At the DFT-r2SCAN level, YCuGa$_{2}$ (Cmmm, No. 65) shows an intraband plasma frequency of 5.40 eV, a Fermi velocity v$_{F}$ (rms) of 6.80 ×10⁵ m/s, a resistivity–mean free path product (ρλ) of 12.0 ×10⁻¹⁶ Ω m², a lowest free-carrier plasma energy of 4.82 eV, a max. plasma freq. of 5.70 eV and a resistivity–mean free path product along the best axis of 10.5 ×10⁻¹⁶ Ω m².
At the DFT-r2SCAN level, Ag2AuSiS4 (I-42m) shows an intraband plasma frequency of 2.05 eV, a Fermi velocity v$_{F}$ (rms) of 2.15 ×10⁵ m/s, a resistivity–mean free path product (ρλ) of 26.5 ×10⁻¹⁶ Ω m², a lowest free-carrier plasma energy of 1.26 eV, a max. plasma freq. of 2.35 eV and a resistivity–mean free path product along the best axis of 20.3 ×10⁻¹⁶ Ω m².
At the DFT-r2SCAN level, Mg$_{2}$RuAl (P4mm, No. 99) shows an intraband plasma frequency of 4.71 eV, a Fermi velocity v$_{F}$ (rms) of 6.70 ×10⁵ m/s, a resistivity–mean free path product (ρλ) of 15.3 ×10⁻¹⁶ Ω m², a lowest free-carrier plasma energy of 4.54 eV, a max. plasma freq. of 5.04 eV and a resistivity–mean free path product along the best axis of 13.4 ×10⁻¹⁶ Ω m².
At the DFT-r2SCAN level, TiPd$_{4}$In$_{3}$ (P4/mmm, No. 123) shows an intraband plasma frequency of 4.37 eV, a Fermi velocity v$_{F}$ (rms) of 4.61 ×10⁵ m/s, a resistivity–mean free path product (ρλ) of 13.4 ×10⁻¹⁶ Ω m², a lowest free-carrier plasma energy of 3.80 eV, a max. plasma freq. of 4.63 eV and a resistivity–mean free path product along the best axis of 12.6 ×10⁻¹⁶ Ω m².
According to DFT-r2SCAN, Y$_{3}$Ag$_{2}$Ge$_{4}$ (C2/m, No. 12) has an intraband plasma frequency of 3.30 eV, a Fermi velocity v$_{F}$ (rms) of 5.20 ×10⁵ m/s, a resistivity–mean free path product (ρλ) of 26.8 ×10⁻¹⁶ Ω m², a lowest free-carrier plasma energy of 2.18 eV, a max. plasma freq. of 4.00 eV and a resistivity–mean free path product along the best axis of 21.6 ×10⁻¹⁶ Ω m².
According to DFT-r2SCAN, Hf$_{2}$ZrIrAg$_{2}$Al$_{3}$ (Amm2, No. 38) has an intraband plasma frequency of 3.04 eV, a Fermi velocity v$_{F}$ (rms) of 3.34 ×10⁵ m/s, a resistivity–mean free path product (ρλ) of 19.3 ×10⁻¹⁶ Ω m², a lowest free-carrier plasma energy of 2.70 eV, a max. plasma freq. of 3.62 eV and a resistivity–mean free path product along the best axis of 14.8 ×10⁻¹⁶ Ω m².
At the DFT-r2SCAN level, Li$_{2}$Sc$_{2}$IrPdSn$_{2}$ (P-4m2, No. 115) shows an intraband plasma frequency of 3.12 eV, a Fermi velocity v$_{F}$ (rms) of 3.94 ×10⁵ m/s, a resistivity–mean free path product (ρλ) of 21.2 ×10⁻¹⁶ Ω m², a lowest free-carrier plasma energy of 2.84 eV, a max. plasma freq. of 3.25 eV and a resistivity–mean free path product along the best axis of 19.3 ×10⁻¹⁶ Ω m².
At the DFT-r2SCAN level, Sc$_{3}$ZrP$_{3}$ (P2$_{1}$3, No. 198) shows an intraband plasma frequency of 1.67 eV, a Fermi velocity v$_{F}$ (rms) of 1.67 ×10⁵ m/s and a resistivity–mean free path product (ρλ) of 32.6 ×10⁻¹⁶ Ω m².
At the DFT-r2SCAN level, La$_{2}$CrC$_{2}$ (C2/m, No. 12) shows an intraband plasma frequency of 1.94 eV, a Fermi velocity v$_{F}$ (rms) of 2.78 ×10⁵ m/s, a resistivity–mean free path product (ρλ) of 38.5 ×10⁻¹⁶ Ω m², a lowest free-carrier plasma energy of 1.04 eV, a max. plasma freq. of 2.65 eV and a resistivity–mean free path product along the best axis of 22.6 ×10⁻¹⁶ Ω m².
At the DFT-r2SCAN level, Cu3SeS (P63mc) shows an intraband plasma frequency of 3.39 eV, a Fermi velocity v$_{F}$ (rms) of 3.60 ×10⁵ m/s, a resistivity–mean free path product (ρλ) of 15.9 ×10⁻¹⁶ Ω m², a lowest free-carrier plasma energy of 3.13 eV, a max. plasma freq. of 3.51 eV and a resistivity–mean free path product along the best axis of 14.6 ×10⁻¹⁶ Ω m².
According to DFT-r2SCAN, BaAuIn2 (Cmcm) has an intraband plasma frequency of 3.92 eV, a Fermi velocity v$_{F}$ (rms) of 6.09 ×10⁵ m/s, a resistivity–mean free path product (ρλ) of 20.8 ×10⁻¹⁶ Ω m², a lowest free-carrier plasma energy of 3.31 eV, a max. plasma freq. of 4.33 eV and a resistivity–mean free path product along the best axis of 17.6 ×10⁻¹⁶ Ω m².
According to DFT-r2SCAN, Y$_{2}$IrPd$_{3}$Ge$_{4}$ (P4mm, No. 99) has an intraband plasma frequency of 4.45 eV, a Fermi velocity v$_{F}$ (rms) of 5.49 ×10⁵ m/s, a resistivity–mean free path product (ρλ) of 14.2 ×10⁻¹⁶ Ω m², a lowest free-carrier plasma energy of 2.64 eV, a max. plasma freq. of 5.12 eV and a resistivity–mean free path product along the best axis of 10.8 ×10⁻¹⁶ Ω m².
At the DFT-r2SCAN level, Hf$_{3}$GaC (Cmcm, No. 63) shows an intraband plasma frequency of 4.25 eV, a Fermi velocity v$_{F}$ (rms) of 5.01 ×10⁵ m/s, a resistivity–mean free path product (ρλ) of 14.1 ×10⁻¹⁶ Ω m², a lowest free-carrier plasma energy of 2.87 eV, a max. plasma freq. of 5.99 eV and a resistivity–mean free path product along the best axis of 7.59 ×10⁻¹⁶ Ω m².
According to DFT-r2SCAN, Ca2NiCu3Sn4 (P-4m2) has an intraband plasma frequency of 5.25 eV, a Fermi velocity v$_{F}$ (rms) of 7.14 ×10⁵ m/s, a resistivity–mean free path product (ρλ) of 13.3 ×10⁻¹⁶ Ω m², a lowest free-carrier plasma energy of 3.52 eV, a max. plasma freq. of 5.93 eV and a resistivity–mean free path product along the best axis of 10.6 ×10⁻¹⁶ Ω m².
At the r2SCAN+rVV10 level, Sc$_{4}$HfSb$_{5}$ (Immm, No. 71) shows an intraband plasma frequency of 3.10 eV, a Fermi velocity v$_{F}$ (rms) of 6.13 ×10⁵ m/s, a resistivity–mean free path product (ρλ) of 32.4 ×10⁻¹⁶ Ω m², a lowest free-carrier plasma energy of 2.56 eV, a max. plasma freq. of 3.44 eV and a resistivity–mean free path product along the best axis of 27.2 ×10⁻¹⁶ Ω m².
At the DFT-r2SCAN level, BaPd$_{4}$Ag$_{8}$ (I4/mmm, No. 139) shows an intraband plasma frequency of 4.78 eV, a Fermi velocity v$_{F}$ (rms) of 7.70 ×10⁵ m/s, a resistivity–mean free path product (ρλ) of 17.2 ×10⁻¹⁶ Ω m², a lowest free-carrier plasma energy of 4.69 eV, a max. plasma freq. of 4.82 eV and a resistivity–mean free path product along the best axis of 17.1 ×10⁻¹⁶ Ω m².
According to DFT-r2SCAN, Pd2Ag13 (P-1) has an intraband plasma frequency of 7.02 eV, a Fermi velocity v$_{F}$ (rms) of 10.9 ×10⁵ m/s, a resistivity–mean free path product (ρλ) of 11.5 ×10⁻¹⁶ Ω m², a lowest free-carrier plasma energy of 6.49 eV, a max. plasma freq. of 7.55 eV and a resistivity–mean free path product along the best axis of 10.3 ×10⁻¹⁶ Ω m².
At the DFT-r2SCAN level, YMg$_{5}$ (P-62m, No. 189) shows an intraband plasma frequency of 4.10 eV, a Fermi velocity v$_{F}$ (rms) of 5.77 ×10⁵ m/s, a resistivity–mean free path product (ρλ) of 18.6 ×10⁻¹⁶ Ω m², a lowest free-carrier plasma energy of 3.58 eV, a max. plasma freq. of 4.34 eV and a resistivity–mean free path product along the best axis of 18.2 ×10⁻¹⁶ Ω m².
At the r2SCAN+rVV10 level, La4SbS3 (Pmmm) shows an intraband plasma frequency of 4.17 eV, a Fermi velocity v$_{F}$ (rms) of 6.10 ×10⁵ m/s, a resistivity–mean free path product (ρλ) of 17.7 ×10⁻¹⁶ Ω m², a lowest free-carrier plasma energy of 3.29 eV, a max. plasma freq. of 4.80 eV and a resistivity–mean free path product along the best axis of 13.9 ×10⁻¹⁶ Ω m².
At the DFT-r2SCAN level, lutetium dodecaboride (Fm-3m, No. 225) shows an intraband plasma frequency of 5.42 eV, a Fermi velocity v$_{F}$ (rms) of 10.9 ×10⁵ m/s and a resistivity–mean free path product (ρλ) of 18.3 ×10⁻¹⁶ Ω m². Measurements on LuB12 (Fm-3m) find a plasma energy of 4.9 eV (at 20 K, by infrared reflectivity and ellipsometry, on a single crystal).
At the DFT-r2SCAN level, LaIrPd (Imma, No. 74) shows an intraband plasma frequency of 3.41 eV, a Fermi velocity v$_{F}$ (rms) of 3.80 ×10⁵ m/s, a resistivity–mean free path product (ρλ) of 16.7 ×10⁻¹⁶ Ω m², a lowest free-carrier plasma energy of 3.14 eV, a max. plasma freq. of 3.65 eV and a resistivity–mean free path product along the best axis of 15.0 ×10⁻¹⁶ Ω m².
At the DFT-r2SCAN level, Ca$_{2}$Mg$_{3}$Au$_{9}$ (C222, No. 21) shows an intraband plasma frequency of 4.94 eV, a Fermi velocity v$_{F}$ (rms) of 8.93 ×10⁵ m/s, a resistivity–mean free path product (ρλ) of 18.9 ×10⁻¹⁶ Ω m², a lowest free-carrier plasma energy of 4.68 eV, a max. plasma freq. of 5.17 eV and a resistivity–mean free path product along the best axis of 17.2 ×10⁻¹⁶ Ω m².
At the r2SCAN+rVV10 level, InGaTe (P3m1) shows an intraband plasma frequency of 5.20 eV, a Fermi velocity v$_{F}$ (rms) of 9.75 ×10⁵ m/s, a resistivity–mean free path product (ρλ) of 18.8 ×10⁻¹⁶ Ω m², a lowest free-carrier plasma energy of 4.95 eV, a max. plasma freq. of 5.67 eV and a resistivity–mean free path product along the best axis of 16.4 ×10⁻¹⁶ Ω m².
According to DFT-r2SCAN, V4CrGa4 (I4/mmm) has an intraband plasma frequency of 2.01 eV, a Fermi velocity v$_{F}$ (rms) of 1.97 ×10⁵ m/s, a resistivity–mean free path product (ρλ) of 26.6 ×10⁻¹⁶ Ω m², a lowest free-carrier plasma energy of 1.67 eV, a max. plasma freq. of 2.55 eV and a resistivity–mean free path product along the best axis of 18.7 ×10⁻¹⁶ Ω m².
At the DFT-r2SCAN level, MgNiRhSb (F-43m, No. 216) shows an intraband plasma frequency of 5.70 eV, a Fermi velocity v$_{F}$ (rms) of 5.63 ×10⁵ m/s and a resistivity–mean free path product (ρλ) of 8.66 ×10⁻¹⁶ Ω m².
At the DFT-r2SCAN level, Mg3Ni2Ir3B (P-62m) shows an intraband plasma frequency of 4.07 eV, a Fermi velocity v$_{F}$ (rms) of 3.79 ×10⁵ m/s, a resistivity–mean free path product (ρλ) of 12.8 ×10⁻¹⁶ Ω m², a lowest free-carrier plasma energy of 3.19 eV, a max. plasma freq. of 5.41 eV and a resistivity–mean free path product along the best axis of 7.43 ×10⁻¹⁶ Ω m².
At the r2SCAN+rVV10 level, Y$_{8}$GeSi$_{3}$Te$_{4}$ (R-3m, No. 166) shows an intraband plasma frequency of 1.73 eV, a Fermi velocity v$_{F}$ (rms) of 5.20 ×10⁵ m/s, a resistivity–mean free path product (ρλ) of 90.4 ×10⁻¹⁶ Ω m², a lowest free-carrier plasma energy of 1.58 eV, a max. plasma freq. of 1.80 eV and a resistivity–mean free path product along the best axis of 84.7 ×10⁻¹⁶ Ω m².
According to DFT-r2SCAN, MoPt2-type CrNi$_{2}$ has an intraband plasma frequency of 3.27 eV, a Fermi velocity v$_{F}$ (rms) of 2.20 ×10⁵ m/s, a resistivity–mean free path product (ρλ) of 11.7 ×10⁻¹⁶ Ω m², a lowest free-carrier plasma energy of 2.96 eV, a max. plasma freq. of 3.57 eV and a resistivity–mean free path product along the best axis of 9.68 ×10⁻¹⁶ Ω m².
At the DFT-r2SCAN level, MnCoRhGa (F-43m, No. 216) shows an intraband plasma frequency of 3.48 eV, a Fermi velocity v$_{F}$ (rms) of 4.94 ×10⁵ m/s and a resistivity–mean free path product (ρλ) of 20.6 ×10⁻¹⁶ Ω m².
At the DFT-r2SCAN level, ThMgIr$_{4}$ (F-43m, No. 216) shows an intraband plasma frequency of 2.42 eV, a Fermi velocity v$_{F}$ (rms) of 2.60 ×10⁵ m/s and a resistivity–mean free path product (ρλ) of 25.5 ×10⁻¹⁶ Ω m².
At the DFT-r2SCAN level, LaNiPtAl$_{2}$ (P4/nmm, No. 129) shows an intraband plasma frequency of 4.01 eV, a Fermi velocity v$_{F}$ (rms) of 4.16 ×10⁵ m/s, a resistivity–mean free path product (ρλ) of 13.8 ×10⁻¹⁶ Ω m², a lowest free-carrier plasma energy of 2.61 eV, a max. plasma freq. of 4.55 eV and a resistivity–mean free path product along the best axis of 10.9 ×10⁻¹⁶ Ω m².
According to DFT-r2SCAN, Zr2CoZn (P4/mmm) has an intraband plasma frequency of 2.79 eV, a Fermi velocity v$_{F}$ (rms) of 3.37 ×10⁵ m/s, a resistivity–mean free path product (ρλ) of 22.8 ×10⁻¹⁶ Ω m², a lowest free-carrier plasma energy of 2.25 eV, a max. plasma freq. of 3.03 eV and a resistivity–mean free path product along the best axis of 19.7 ×10⁻¹⁶ Ω m².